Ca3MoN4 (I-42m)
functional: PBE
heat of formation: -0.94 eV per atom

Y2Zn3P4 (P63/mmc)
functional: r2SCAN
heat of formation: -1.00 eV per atom

MgGeI4 (P2/m)
functional: r2SCAN+rVV10
heat of formation: -0.76 eV per atom

NaSbF6 (R-3)
functional: r2SCAN
heat of formation: -2.73 eV per atom
experiment: NaSbF6 (Fm-3m): formation enthalpy -2060 kJ/mol (298 K)

PtSb2 (P-3m1)
functional: LDA
heat of formation: -0.34 eV per atom
experiment: PtSb2 (Pa-3): formation enthalpy -159.6 kJ/mol (powder, high-temperature direct synthesis calorimetry)

Mo2Si3Ti3 (P6_3/mcm)
functional: r2SCAN
heat of formation: -0.68 eV per atom

P2SZr2 (P-3m1)
functional: PET-MAD-S 1.6 (machine-learned potential)
heat of formation: -1.09 eV per atom

OsS2 (P42/mnm)
functional: PBEsol
heat of formation: -0.28 eV per atom
experiment: OsS2 (Pa-3): formation enthalpy -147 kJ/mol

dehydrated K-natrolite (Al2K2O10Si3)
functional: r2SCAN
heat of formation: -3.01 eV per atom

CaIr2P2 (P3221)
functional: r2SCAN
heat of formation: -1.03 eV per atom

Ga2MgS4 (I-4)
functional: r2SCAN
heat of formation: -1.08 eV per atom

B2W (Pmmn)
functional: r2SCAN
heat of formation: -0.35 eV per atom